Computed values

r²SCAN+rVV10 gives TiSi(110) grown on Zn$_2$SnO$_4$(100) [spinel (110)] a shortest distance across of 1.70 Å and an interface dipole of -0.77 eV.

r²SCAN+rVV10 predicts that C$_{13}$H$_{13}$CuKN$_2$O$_3$S (P$\bar{1}$) has an elastic constant (C11) of 22.4 GPa, an elastic constant (C12) of 10.0 GPa, an elastic constant (C13) of 12.6 GPa, an elastic constant (C22) of 50.4 GPa, an elastic constant (C23) of 8.7 GPa and an elastic constant (C33) of 16.9 GPa.

DFT (r2SCAN) gives Ni$_4$La$_2$Si$_3$P (P4mm) a bulk modulus of 125 GPa.

DFT (r2SCAN) gives Cu$_2$YGe$_2$ (I4/mmm) a wavelength (dip in reflectance) of 520 nm and a reflectance (dip in reflectance) of 45 %.

hybrid DFT (HSE06) gives Hf5MoRu4 (P4/mmm) a density of states within about 0.2 eV of the Fermi level of 0.358 states/eV per atom.

hybrid DFT (HSE06) gives Pd$_2$NiNa$_3$O$_6$ (C2/m) a sizes of the largest moments within atomic spheres (Ni) of 1.71 μB and a sizes of the largest moments within atomic spheres (Pd) of 0.31 μB.

DFT-PBEsol predicts that PtGeSTe (C2/m) has a lowest optical phonon at the zone centre (negative if imaginary) of 39.01 cm⁻¹.

DFT (r2SCAN) gives Rh$_5$Ta$_4$Mg (P4/mmm) a plasma frequency of 5.66 eV, a rms Fermi velocity of 4.86 ×10⁵ m/s, a resistivity times mean free path of 8.26 ×10⁻¹⁶ Ω m², a lowest plasma frequency of 4.98 eV, a highest plasma frequency of 5.97 eV and a resistivity times mean free path along best axis of 7.38 ×10⁻¹⁶ Ω m².

DFT (r2SCAN) predicts that ZnCdSeS (P3m1) has a largest Pockels coefficient of 3.05 pm/V, a largest n3r of 44.3 pm/V and a largest n3r over the permittivity along the field of 4.71 pm/V.

DFT (r2SCAN) gives La2Rh9B6 (P6/mmm) an elastic constant (C11) of 335 GPa, an elastic constant (C12) of 150 GPa, an elastic constant (C13) of 126 GPa, an elastic constant (C33) of 427 GPa and an elastic constant (C44) of 94.6 GPa.

hybrid DFT (HSE06) gives C6H13Cl2NO2PtS (P-1) a computed band gap of 4.5 eV.

r²SCAN+rVV10 shifted to the HSE06 gap predicts that cadmium chloride (P$\bar{3}$m1) has an onset of direct absorption at 1 per μm of 5.17 eV, a computed onset above band gap of 0.17 eV, an onset of direct absorption at 10 per μm of 5.88 eV, a direct absorption at 589 nm of 0.00 per μm and an efficiency of an ideal solar cell 0.5 μm thick by direct absorption of 0.0 %.

hybrid DFT (HSE06) gives AuSrGe (P$\bar{6}$m2) a density of states within about 0.2 eV of the Fermi level of 0.320 states/eV per atom and a mean Fermi velocity of 8.010 10⁵ m/s.

r²SCAN+U gives SrMn$_3$P$_4$O$_{14}$ (P2$_1$/c) a rms displacement at 298 K (P, a) of 0.072 Å, a rms displacement at 298 K (P, b) of 0.075 Å, a rms displacement at 298 K (P, c) of 0.069 Å, a rms displacement at 298 K (O, a) of 0.094 Å, a rms displacement at 298 K (O, b) of 0.095 Å and a rms displacement at 298 K (O, c) of 0.094 Å.

DFT (r2SCAN) predicts that ZnAgLaCa (F$\bar{4}$3m) has a nearest neighbours (Ca–Ag) of 3.23 Å, a nearest neighbours (Ca–Zn) of 3.23 Å and a nearest neighbours (La–Ag) of 3.23 Å.

DFT (r2SCAN) predicts that GaIr$_2$Fe$_4$Si (P$\bar{4}$m2) has a plasma frequency of 4.83 eV, a rms Fermi velocity of 4.62 ×10⁵ m/s, a resistivity times mean free path of 11.5 ×10⁻¹⁶ Ω m², a lowest plasma frequency of 4.75 eV, a highest plasma frequency of 4.87 eV and a resistivity times mean free path along best axis of 11.2 ×10⁻¹⁶ Ω m².

DFT (r2SCAN) gives PbAl2Si2O8 (C2/c) a computed band gap of 5.0 eV.

r²SCAN+rVV10 predicts that C$_8$H$_{10}$CuNS (R3) has a quadrupole coupling size (Cu) of 52.1 MHz, a highest NQR line (Cu) of 26.7 MHz, a field gradient Vzz (S) of 18.0 ×10²¹ V/m², a field gradient's asymmetry (S) of 0.30, a quadrupole coupling size (S) of 30.3 MHz and a highest NQR line (S) of 15.4 MHz.

r²SCAN+U predicts that FeAg$_3$O$_4$ (I$\bar{4}$2m) has a resistivity times mean free path along worst axis of 32.5 ×10⁻¹⁶ Ω m² and a spin polarisation of current of 100 %.

DFT (r2SCAN) predicts that Zn$_3$HgAg$_2$Tl$_2$As$_4$Se$_{12}$ (P1) has a volume of 27 Å³ per atom.

PBE+D3 gives Sc$_2$Cu$_2$Sr$_3$O$_5$S$_2$ (I4/mmm) a lattice constant a of 4.061 Å and a lattice constant c of 25.617 Å. When it is measured, a = 4.076, c = 25.985 Å (diffraction).

AM05 gives CaLaGeSn (Amm2) a density of states within about 0.2 eV of the Fermi level of 0.674 states/eV per atom and a mean Fermi velocity of 3.119 10⁵ m/s.

DFT-PBEsol predicts that NaSrNb3Te3O18 (P-3m1) has a magnetic moment of 0.0 μB per atom.

hybrid DFT (HSE06) predicts that TaHf$_2$O$_5$N (P2$_1$/c) has a computed band gap of 4.5 eV.